Simulation summary

1. spinel ZnGa2O4 (Fd-3m): a hybrid's calculation of manganese's light (HSE06 ΔSCF on r2SCAN+U's structure, scaled to measurement) Mn²⁺ photoluminescence (PL) energy 2.416 eV
2. Mg3Si2O5(OH)4 (P31m): a hybrid's calculation of manganese's light (HSE06 ΔSCF on r2SCAN+U's structure, scaled to measurement) Mn²⁺ photoluminescence (PL) energy 1.52 eV